Calculated properties

Crystal	Space group	System	expt.	Method	Remark	Result
Ge (100) (Fd3̄m)/SrNb₂O₆ (011) (P2₁/c), lattice match 2	-	-	-	r2SCAN+rVV10	-	interface separation energy 1.01 J/m2; minimum distance across the interface d_min 1.82 Å; interface dipole Δ 1.60 eV
triclinic C₄F₄S₃	P1̄, #2	-	-	rVV10	-	bulk modulus B_0 12 GPa
tetragonal NbRuMo₆	P4/mmm, #123	-	-	PET-OMat-S (machine-learned potential)	-	bulk modulus B_0 238 GPa
MoSeS	P-3m1	-	-	r2SCAN+rVV10	-	electric field gradient V_zz at S -5.54 ×10²¹ V/m²; EFG asymmetry parameter η at the S site 0.00; magnitude of the S quadrupole coupling constant 9.30 MHz; max. NQR freq. (S) 4.65 MHz
monoclinic Sr₂YSbO₆	P2₁/c, #14	-	-	DFT (r2SCAN)	-	√⟨u²⟩ per Cartesian component for Sr at 0 K 0.041 Å; √⟨u²⟩ per Cartesian component for Y at 0 K 0.033 Å; √⟨u²⟩ per Cartesian component for Sb at 0 K 0.028 Å; √⟨u²⟩ per Cartesian component for O at 0 K 0.059 Å
orthorhombic Sc₃IrC₄	Immm, #71	-	-	DFT (r2SCAN)	-	shear modulus G 125 GPa; elastic modulus 310 GPa; lateral contraction ratio ν 0.24; ρ 6.69 g/cm^3; B 196 GPa; universal anisotropy index (5G_V/G_R + K_V/K_R − 6) 0.20
monoclinic Li₄Sr₃Si₂N₆	C2/m, #12	positive charge carriers (holes)	-	HSE06 + spin-orbit coupling	-	Seebeck coefficient S at T = 900 K and doping concentration 1e+18 cm⁻³ 700 μV K⁻¹; Seebeck coefficient S at T = 900 K and doping concentration 1e+19 cm⁻³ 502 μV K⁻¹; Seebeck coefficient S at T = 900 K and doping concentration 1e+20 cm⁻³ 305 μV K⁻¹; Seebeck coefficient S at T = 900 K and doping concentration 1e+21 cm⁻³ 124 μV K⁻¹
CaZn6Ga6	Immm	-	-	DFT (r2SCAN)	-	V/N 16.8 A^3/atom
tetragonal Y₃Co₅B₂	P4/mbm, #127	-	-	DFT (r2SCAN)	-	NN Co–B separation 2.10 Å; NN Y–B separation 2.80 Å; NN Y–Co separation 2.82 Å
Ba2CrNbO6	P63/mmc	(10-10) surface, ending in 2 O over half a plane of Ba2Cr4O2 and 4 O, from the bulk band edges	-	r2SCAN+U	-	CBM depth below vacuum 2.28 eV
cubic Sr₁₂Ga₆Al	Im3̄, #204	-	-	DFT (r2SCAN)	-	magnetic moment per atom 0.19 Bohr magnetons per atom
cubic Tb₄CoCd	F4̄3m, #216	-	-	DFT (r2SCAN)	-	R(450 nm) 61 %; R(550 nm) 56 %; R(633 nm) 52 %; R(650 nm) 53 %
cubic TiVRhGa	F4̄3m, #216	Cu incorporated on the Rh sublattice, substituted fraction x = 1/8	-	r2SCAN+rVV10	-	total magnetic moment per cell 26 μB; largest local magnetic moment (spin contribution) 2.475 μB
tetragonal Ni₁₂Zn₃Ga	P4/mmm, #123	-	-	DFT (r2SCAN)	-	Ni 3d partial density of states at the Fermi level per eV per Ni atom 0.66; Zn 3d partial density of states at the Fermi level per eV per Zn atom 0.024; Ga 4s partial density of states at the Fermi level per eV per Ga atom 0.15; Ga 4p partial density of states at the Fermi level per eV per Ga atom 0.15
Cu4InSn	F-43m	-	-	DFT (r2SCAN)	-	Fermi-level density of states g(E_F) in the presence of SOC 0.22 per eV per atom
fresnoite (Ba₂TiSi₂O₈)	-	O 1s XPS peak	-	hybrid DFT (HSE06)	-	BE relative to the VBM 526.84 eV
monoclinic CuMnO₂	-	-	-	r2SCAN+U	-	magnetic moment per atom 0.00 Bohr magnetons per atom
monoclinic CsAgTeS₃	P2₁/c, #14	P incorporated on the S sublattice (site 3 of 3), substituted fraction x = 1/12	-	PBEsol+D3(BJ)	-	total magnetic moment per cell 1 μB; largest local magnetic moment (spin contribution) 0.443 μB
cubic zirconium oxide sulfide	-	Al incorporated on the Zr sublattice	-	r2SCAN with HSE06 band edges	further charges may be stable	spectral width of the emission at room temperature (e⁻ capture, initial q = 0) 0.51 eV
Ga3AlN2As2	Cm	(010) surface, 7.1 Å film	-	HISS+SOC	doubtful: this k-mesh is coarse for a metal	surface ionization energy 5.54 eV
tetragonal AgCuHgSnTe₄	I4̄, #82	-	-	hybrid DFT (HSE06)	-	calculated minimum direct band gap 0.337 eV; hole effective mass m_h* harmonically averaged over directions 0.101 m_0
Cs2CaCd2S4	C2/m	-	-	DFT (r2SCAN)	-	hole effective mass m_h* harmonically averaged over directions 0.940 m_0; G_H 16.18 GPa; aggregate Young's modulus Y (VRH) 40.93 GPa; Voigt-Reuss-Hill Poisson ratio ν_VRH 0.265; v_L (polycrystal) 3.493 km s⁻¹
monoclinic MgPd₄Ag	C2/m, #12	-	-	DFT (r2SCAN)	-	imaginary part of the interband dielectric function at 0.5 eV 62; imaginary part of the interband dielectric function at 0.75 eV 41; imaginary part of the interband dielectric function at 1 eV 29; imaginary part of the interband dielectric function at 1.25 eV 22; imaginary part of the interband dielectric function at 1.5 eV 19; imaginary part of the interband dielectric function at 2 eV 16
Ti2AgIn	P4/mmm	-	-	hybrid DFT (HSE06)	doubtful: it includes the strain energy of another functional's geometry	ΔE_f -0.14 eV/atom
monoclinic MgIrO₄	P2₁/c, #14	-	-	DFT (PBEsol)	-	ΔE_f -1.37 eV/atom
orthorhombic RaPb₄Se₅	Immm, #71	-	-	r2SCAN+rVV10	-	V/N 31.0 A^3/atom
melilite-type Ba₂FeGe₂O₇	-	calculated at 300 K	-	r2SCAN+U	-	cutoff frequency for 50% of the phonon heat transport in 100 nm grains 48 cm^-1; cutoff frequency for 90% of the phonon heat transport in 100 nm grains 317 cm^-1
Ti2(PO4)3	R-3c	-	-	DFT (r2SCAN)	-	centroid of the Ti-projected phonon DOS 252 cm^-1; centroid of the P-projected phonon DOS 585 cm^-1; centroid of the O-projected phonon DOS 482 cm^-1
Y3CO2	Immm	-	-	DFT (r2SCAN)	-	ΔE_f -2.40 eV/atom
rhombohedral CsAlS₂	R3̄m, #166	-	-	DFT (r2SCAN)	-	hole effective mass m_h* harmonically averaged over directions 0.725 m_0
monoclinic Cs₂(HTe)(SeH)	Pm, #6	-	-	r2SCAN + spin-orbit coupling	-	valence-band spin splitting Δ_v 0.00 meV; conduction-band spin splitting 0.00 meV; SOC-induced spin-splitting parameter α (conduction band) 0.15 eV Å
Na2SeO3	P21/c	-	volume 14.03 Å³/atom (293 K, diffraction)	r2SCAN+rVV10	-	V/N 13.4 A^3/atom